crystal	space group	system	functional	remark	result	expt.
RbYSe4	P4/nbm	-	r2SCAN+rVV10	-	average net Bader charge per Rb atom 0.81 e; average net Bader charge per Y atom 1.93 e; average net Bader charge per Se atom -0.68 e	-
Ba2BiMnTe5	Cmc21	-	r2SCAN+rVV10	-	magnitude of the Mn spin magnetic moment with spin-orbit coupling 4.11 μ_B; net μ_spin (SOC) 4.05 μB per formula unit	-
NbGe₂	P6₂22, #180	300 K	r2SCAN	metallic, and in good metals electrons carry most of the heat; the lattice part leaves out scattering by electrons, so may be too high	κe (Wiedemann–Franz, 300 K) 13 W/m-K; lattice contribution to the thermal conductivity parallel to a 8.3 W/m-K; b-axis lattice thermal conductivity 8.3 W/m-K; κ_lat (c axis) 13 W/m-K	thermal conductivity 0.31 W/(cm K), thermal conductivity 0.31 W/(cm K) (CrSi2 type, 298 K)
AlZn₄Mg	F4̄3m, #216	-	r2SCAN	-	volume 16 A^3/atom	-
CdInTlGeSe₄	I222, #23	-	r2SCAN	-	a-axis length 6.745 Å; lattice parameter b 8.044 Å; lattice constant c 8.132 Å; mass per unit volume 6.173 g/cm^3; average nearest-neighbour interatomic distance 2.664 Å	-
epsilon-SnAg₃	Pmmn, #59	(001) biaxial strain, ε = +1%	r2SCAN	-	computed band gap 0.0 eV	unstrained SnAg3 (Pmmn): band gap 0 eV (a metal, no gap)
Cd₅MgSe₄Te₂	P31m, #157	-	PBEsol	doubtful	εs 10	-
Fr4NaCl5	R-3m	-	r2SCAN+rVV10	-	ΔE_hull 83 meV/atom; mass per unit volume 4.69 g/cm^3; ΔEf with SOC -2.161 eV/atom	-
B₃₆N₂₇H₂₁Si₁₆ glass (ρ = 2.786 g/cm³)	-	-	r2SCAN+rVV10	a learned potential made the glass; the glass is under strong stress	harmonic phonon specific heat at 100 K 0.161 J g⁻¹ K⁻¹; harmonic phonon specific heat at 150 K 0.337 J g⁻¹ K⁻¹; harmonic phonon specific heat at 200 K 0.523 J g⁻¹ K⁻¹; harmonic phonon specific heat at 250 K 0.703 J g⁻¹ K⁻¹; harmonic phonon specific heat at 300 K 0.866 J g⁻¹ K⁻¹; harmonic phonon specific heat at 400 K 1.13 J g⁻¹ K⁻¹	-
TlCeCuS3	Cmcm	-	r2SCAN with spin–orbit coupling	-	SOC-corrected r2SCAN band gap 0.66 eV	-
MoGa₂MnO₆	C2/c, #15	-	r2SCAN+U	-	volume 12 A^3/atom	-
enargite-type Cu₃PSe₄	-	iron atom occupying a copper lattice site (site 2 of 2), 1/12 substitution	LDA	doubtful: it includes the strain energy of another functional's geometry	energy of substitution 0.8 eV	-
alpha-MoSi₂	-	-	HSEsol	-	second-order elastic constant C33 576 GPa; second-order elastic constant C44 230 GPa; second-order elastic constant C66 219 GPa	C33 514.5 GPa, C44 204.2 GPa, C66 200 GPa (C11b, single crystal, 0 K values)
IrNi	I41/amd	(001) surface, 9.3 Å film	LDA	-	computed band gap 0.0 eV	-
V(110) on AlF3(11−20) (rhombohedral trifluoride structure)	-	-	r2SCAN+rVV10	this method failed a lab check: a work of adhesion's change between two substrates	work of interfacial separation per unit area 0.980 J/m^2; interfacial work of adhesion (bounded above by 2γ of the metal) 0.975 J/m^2; contact angle 132 deg	-
GaZnMgSc	F4̄3m, #216	-	r2SCAN	-	L* (CIELAB colour) 77; a* value -3; b* coordinate in CIELAB colour space -6; C* (CIELAB color) 6	-